DFT results

Crystal, Space group, Case, Method, Calculated band-gap energy [eV], measured
Hf6In5Sb (hafnium indium antimonide), #65, "(010) slab, film thickness 19.8 Å", DFT-HSE06, 0.00, -
La-Lu-Bi compound LaLuBi2, #123, -, HSE12s, 0.00, -
BaAg2F4 (barium silver fluoride), #88, -, DFT-HSE06, 3.40, -
SrGa2O4 (strontium gallium oxide), #62, -, DFT-HSE06, 4.68, SrGa2O4 (phase not stated): optical gap 4.7 eV (optical absorption)
BaCu2S3 (barium copper sulfide), #71, -, DFT-r2SCAN, 0.00, -
Mg2AgAlS4 (magnesium silver aluminum sulfide), #121, -, DFT-r2SCAN, 2.95, -
CuZn2MnSe4 (copper zinc manganese selenide), #121, -, DFT-r2SCAN, 0.00, -
SbF3, #40, -, r²SCAN+rVV10, 5.06, optical gap 4.3 eV (UV-vis-NIR absorption edge)